DFT results

K<sub>3</sub>P (tripotassium phosphide) (space group No. 194)
functional: r2SCAN+rVV10
bulk modulus: 17 GPa

Hg<sub>3</sub>UO<sub>6</sub> (space group No. 148)
functional: r2SCAN+rVV10
bulk modulus: 64 GPa

rock-salt lead(II) telluride (space group No. 225)
functional: DFT (LDA)
bulk modulus: 50 GPa
experiment: bulk modulus 40.85 GPa (rock salt, single crystal, from stiffness constants)

AgBi<sub>2</sub>VO<sub>6</sub> (space group No. 9)
functional: DFT-r2SCAN
bulk modulus: 54 GPa

KLuS<sub>2</sub> (potassium lutetium sulfide) (space group No. 166)
functional: DFT-PBEsol
bulk modulus: 49 GPa

Ge3Sn3N8 (space group R-3m)
functional: DFT-PBEsol
bulk modulus: 198 GPa

HoAu (space group Pm-3m)
functional: DFT-PBE
bulk modulus: 90 GPa

LiPd2Si (space group Fm-3m)
functional: DFT-PBEsol
bulk modulus: 159 GPa

CoAgCu (space group Imm2)
functional: PET-OMat-S (machine-learned potential)
bulk modulus: 124 GPa

cubic aluminium arsenide
functional: DFT-PBEsol
bulk modulus: 72 GPa
experiment: bulk modulus 74 GPa (X-ray diffraction in a diamond anvil cell)

NbP (niobium monophosphide) (space group No. 109)
functional: DFT-PBEsol
bulk modulus: 204 GPa
experiment: bulk modulus 207 GPa (synchrotron XRD in a diamond anvil cell)

W2CoNi (space group Pmmm)
functional: SevenNet-0 (machine-learned potential)
bulk modulus: 254 GPa